Laboratory data

## MnO (Fm-3m, 8 atoms per cell, diffraction)
Measured results
unit cell volume: 88 Å³

## Fe3O4 (spinel, Fd-3m, Z = 8, synthetic)
Measured results
unit cell volume: 591 Å³

## BiCu3Fe4O12 (cubic AA'3B4O12-type perovskite, Im-3, Z = 2)
Measured results
unit cell volume: 411 Å³

## Tb3Fe5O12 (garnet, Ia-3d, 160 atoms per cell)
Measured results
unit cell volume: 1930 Å³

## Co6Mo6C (Fd-3m, 104 atoms per cell, powder, 295 K, X-ray diffraction)
Measured results
unit cell volume: 1300 Å³

## NbBe2 (MgCu2 type, Fd-3m, 24 atoms per cell)
Measured results
unit cell volume: 279 Å³

## GdIr4B4 (NdCo4B4 type, P42/n, Z = 2, X-ray diffraction)
Measured results
unit cell volume: 228 Å³

## Pa (tI2, I4/mmm, 2 atoms per cell)
Measured results
unit cell volume: 50 Å³